{"formula": "Hf2FeCo2IrAl2", "sg": "P-4m2", "case": "193Ir Mössbauer spectrum", "xc": "DFT (r2SCAN)", "isomer shift (IS) at the Ir site relative to Ir metal [mm/s]": 1.12}
{"formula": "B2 VFe", "xc": "DFT (r2SCAN)", "magnetic moment [μ_B/atom]": 0.41, "measured": "net moment = 0.41 μB/atom (roughly)"}
{"formula": "V3Au2", "sg": "I4/mmm", "xc": "DFT (r2SCAN)", "magnetic moment [μ_B/atom]": 0.00}
{"formula": "trigonal MgZnSe2", "sg": "P3m1", "case": "Se_Zn defect", "xc": "r²SCAN+rVV10 with HSE06 band edges", "remark": "further charges may be stable", "no-phonon line energy for hole trapping by the defect in charge state -2 [eV]": 1.86, "Franck-Condon shift d_FC for capture of a hole by a center of charge -2 [eV]": 0.55, "emission maximum assuming radiative hole capture by a center of charge -2 [eV]": 1.31, "spectral width of the emission at T = 300 K (h⁺ capture, initial q = -2) [eV]": 0.40}
{"formula": "tetragonal MnRh5Cu2", "sg": "I4/mmm", "xc": "DFT (r2SCAN)", "elastic stiffness constant C11 [GPa]": 320, "elastic stiffness constant C12 [GPa]": 167, "elastic stiffness constant C13 [GPa]": 180, "elastic stiffness constant C33 [GPa]": 264, "elastic stiffness constant C44 [GPa]": 135, "elastic stiffness constant C66 [GPa]": 121}
{"formula": "rhombohedral ThNF", "sg": "R-3m", "case": "O_N defect, at the allowed chemical potentials that minimize its formation energy", "xc": "r²SCAN with HSE06 band edges", "remark": "further charges may be stable", "E_f(q = +1, E_F = E_VBM) [eV]": -2.49}
{"formula": "monoclinic Pt2Ga2O7", "sg": "C2/m", "xc": "DFT (r2SCAN)", "E_f [eV per atom]": -1.25}
{"formula": "Nb3VGa2C2", "sg": "P3m1", "xc": "DFT (r2SCAN)", "bulk modulus [GPa]": 182}
{"formula": "cubic LaPd3(111) grown on corundum-type Mg4Nb2O9(0001)", "xc": "r²SCAN+rVV10", "minimum atom–atom distance between film and substrate [Å]": 2.50, "interface dipole potential [eV]": 1.15}
{"formula": "cubic Ba2EuSbO6", "sg": "Fm-3m", "xc": "DFT (r2SCAN)", "magnetic moment [μ_B/atom]": 0.60}
{"formula": "Sr3Zn2P4", "sg": "C2/m", "xc": "HSE06 + SOC", "zero-doping Seebeck coefficient at 300 K in the third most conductive principal direction [uV/K]": 349, "zero-doping Seebeck coefficient at 600 K in the third most conductive principal direction [uV/K]": 241, "zero-doping Seebeck coefficient at 900 K in the third most conductive principal direction [uV/K]": 191}
{"formula": "orthorhombic RbCdCrF6", "sg": "Imma", "xc": "r²SCAN+U shifted to the HSE06 gap", "refractive index n along [100] at λ = 589 nm": 1.50, "refractive index for 589 nm light polarised parallel to the b-axis": 1.52, "refractive index n in the crystallographic c direction at λ = 589 nm": 1.52}